According to r²SCAN+rVV10, C$_{15}$H$_9$F$_5$N$_2$O$_2$ (P-1) has a computed minimum direct energy gap of 3.38 eV.
At the BEEF-vdW, with its ensemble's spread level, alpha-Mg$_3$Sb$_2$ shows a ΔH$_f$ of -0.3 eV atom⁻¹. Experimentally, Mg3Sb2 (P-3m1) has a formation enthalpy of -300.1 kJ/mol.
At the r²SCAN level, Cs$_3$B$_6$H$_{12}$Se$_4$Br (P6$_3$mc) (calculated at 300 K) shows a 50% thermal conductivity accumulation frequency at 100 nm grain size of 27 cm⁻¹ and a 90% thermal conductivity accumulation frequency at 100 nm grain size of 53 cm⁻¹.
At the r²SCAN level, Pd$_2$Cu$_2$P (Ccc2) shows a Pd-4d N(E$_F$) per eV per Pd atom of 0.29, a Cu-3d N(E$_F$) per eV per Cu atom of 0.15 and a P-3p N(E$_F$) per eV per P atom of 0.51.
According to r²SCAN with HSE06 band edges, O vacancy in Ba2YTaO6 (I4/m) (site 4e at 0 0 0.26, in the growth that favours it most) (remark: further charges may be stable) has a defect formation energy at the valence band maximum (q = +2) of -6.44 eV, a defect formation energy at the valence band maximum (q = +1) of -2.94 eV and a defect formation energy at the valence band maximum (q = 0) of 1.37 eV.
According to r²SCAN, PdPtZn$_4$ (C2/m) has a wavelength of the dip in R(λ) of 410 nm and a minimum reflectance of the dip of 43 %.
At the r²SCAN level, BaCaFeSe$_3$ (Cmcm) shows a Weiss temperature θ$_W$ of -135 K.
According to r²SCAN, NdIrP (I4$_1$md) has a principal component of the electric field gradient at the phosphorus site of -0.37 ×10²¹ V/m².
According to PET-MAD-S 1.6 (machine-learned potential), BeZn3Se4 (P-43m) (-1.5% uniaxial strain along [001]) has an energy difference ΔE with respect to the unstrained lattice of 0.815 meV per atom and an axial stress under uniaxial loading (tensile positive) of -0.855 GPa.
According to r²SCAN, ThPaSbN$_2$ (I4mm) has a 2p-projected electron count per N site in the occupied bands of 3.7 and a DOS-weighted average of E − E$_{VBM}$ over occupied N 2p states of -3.78 eV.
According to HSE06 + spin-orbit coupling, p-type transport in SrHI (P4/nmm) has a Seebeck coefficient at 600 K and a carrier concentration of 1e+18 cm⁻³ of 551 μV/K, a Seebeck coefficient at 600 K and a carrier concentration of 1e+19 cm⁻³ of 354 μV/K, a Seebeck coefficient at 600 K and a carrier concentration of 1e+20 cm⁻³ of 173 μV/K and a Seebeck coefficient at 600 K and a carrier concentration of 1e+21 cm⁻³ of 62 μV/K.
At the r²SCAN level, Sc$_6$In$_2$BO (Fm-3m) shows a ΔH$_f$ of -1.1 eV atom⁻¹.
According to HSE06, Ge$_5$F$_{12}$ (P2$_1$/c) has an electronic dielectric constant of 2.69, a refraction index of 1.64, a birefringence of 0.026, a below-bandgap Fresnel reflectance of 0.059 and an electronic part of the polarisability (α$_{el}$) of 20.8 Å³ per formula unit.
According to r²SCAN+U, FeAsO$_2$Cl (P2$_1$/m) has a C$_{44}$ of 33.4 GPa, a C$_{55}$ of 39.8 GPa, a C$_{66}$ of 17.9 GPa, a C$_{15}$ of -6.2 GPa, a C$_{25}$ of -19.7 GPa and a C$_{35}$ of 4.7 GPa.
At the HSE06 level, Rb$_2$LaBiTeS$_3$ (Pm) (remark: doubtful) shows a reciprocal of the direction-averaged inverse hole effective mass of 1.087 m_e.
According to HSE06 + spin-orbit coupling, p-type transport in ZnInGaSe$_4$ (I-4) has a Seebeck coefficient at 900 K and a carrier concentration of 1e+18 cm⁻³ of 686 μV/K, a Seebeck coefficient at 900 K and a carrier concentration of 1e+19 cm⁻³ of 488 μV/K, a Seebeck coefficient at 900 K and a carrier concentration of 1e+20 cm⁻³ of 296 μV/K and a Seebeck coefficient at 900 K and a carrier concentration of 1e+21 cm⁻³ of 136 μV/K.
According to r²SCAN, NbHfMg₃La₃O₁₂ (No. 206) has a net magnetization of 0.0 Bohr magnetons per atom.
According to r²SCAN + spin-orbit coupling, electrons in K4CdAs2 (R-3m) (remark: The undoped crystal's own electrons and holes change the coefficient by 10 μV/K or more up to 10¹⁸ per cm³ at 900 K, and the second set's often at heavier doping and lower temperature too. Those values hang on the gap, and on giving electrons and holes the same relaxation time. r2SCAN usually makes a gap too narrow. HSE06 gives these bands a gap of 1.28 eV) has a (S²σ/τ)_max at T = 300 K of 2.1 ×10¹⁰ W/(m K² s), a (S²σ/τ)_max at T = 600 K of 5.9 ×10¹⁰ W/(m K² s) and a (S²σ/τ)_max at T = 900 K of 13 ×10¹⁰ W/(m K² s).
According to r²SCANh, Co2Al5 (P63/mmc) has a local spin moment on Co of 0.00 Bohr magnetons.
According to r²SCAN + spin-orbit coupling, BaLaAgTe$_2$S (Cmcm) has a 600 K conductivity-to-relaxation-time ratio (undoped) of 4e-05 ×10¹⁸ per Ω m s and a 900 K conductivity-to-relaxation-time ratio (undoped) of 0.0036 ×10¹⁸ per Ω m s.
According to HSE06+D3, (C2N2)(Cl2) (R-3m) has a net magnetization of 0.0 Bohr magnetons per atom.
At the r²SCAN level, La2NiGe3 (Pmm2) shows a 5d-projected electron count per La site in the occupied bands of 2.1, an occupied La 5d band centre relative to E$_F$ of -2.42 eV, a 4f-projected electron count per La site in the occupied bands of 0.2, an occupied La 4f band centre relative to E$_F$ of -1.72 eV, a 3d-projected electron count per Ni site in the occupied bands of 8.9 and an occupied Ni 3d band centre relative to E$_F$ of -1.86 eV.
At the r²SCAN+rVV10 level, Ti$_{0.79}$Ta$_{0.21}$O$_x$ glass (remark: a learned potential made the glass) shows a density (d) of 4.977 g cm⁻³, a modulus of elasticity in tension of 116.989 GPa, a mean cationic coordination number ⟨CN⟩ of 5.729, an average bond length of 1.947 angstrom and an energy of formation ΔE$_f$ of -3.231 eV atom⁻¹.
At the r²SCAN level, Ir3Si4 (Pnma) shows a nearest-neighbour Ir–Si distance of 2.31 angstrom.
According to r²SCAN, Cs$_3$Sn$_2$(SO$_4$)$_2$Cl$_3$ (C2/m) has an E above hull of 46 meV per atom, a cohesive energy of 4.05 eV atom⁻¹, a theoretical density of 3.63 g cm⁻³ and a spin-orbit-corrected formation energy per atom of -1.766 eV atom⁻¹.
According to r²SCAN, CdSc$_2$O (R-3m) has a theoretical density of 5.458 g cm⁻³, a mean NN distance of 2.441 angstrom, an a-axis length of 3.237 angstrom, a lattice constant c of 21.96 angstrom and a mean bond length at the Cd site for 12-fold coordination of 3.158 angstrom.
At the r²SCAN level, Li$_4$C$_4$Bi (R-3m) shows a ΔH$_f$ of -0.2 eV atom⁻¹.
According to r²SCAN, K$_7$(P$_6$O$_{18}$)(NO$_3$)·H$_2$O (P1) has a volume of 15 Å³ per atom. In the lab, it shows a volume of 14.69 Å³/atom (diffraction).
According to r²SCAN+rVV10, K3La2PrS6 (C2/m) has a Bader volume averaged over K sites of 21.3 Å³, a Bader volume averaged over La sites of 21.4 Å³, a Bader volume averaged over Pr sites of 20.2 Å³ and a Bader volume averaged over S sites of 35.7 Å³.
At the SOGGA11 level, MgAlGaO$_4$ (Cmc2$_1$) shows a volume of 9 Å³ per atom.
According to PET-OMAD-S (machine-learned potential), Al$_3$InP$_2$As$_2$ (Pmm2) has a ΔH$_f$ of -0.4 eV atom⁻¹.
At the r²SCAN+rVV10 level, Ni(111) on YPO4(100) (zircon structure) (remark: this method failed a lab check: a work of adhesion's change between two substrates) shows a work of separation of 0.95 J/m², a metal–substrate work of adhesion W$_a$ (not exceeding 2σ_metal) of 0.95 J/m² and a contact angle θ of 128 deg.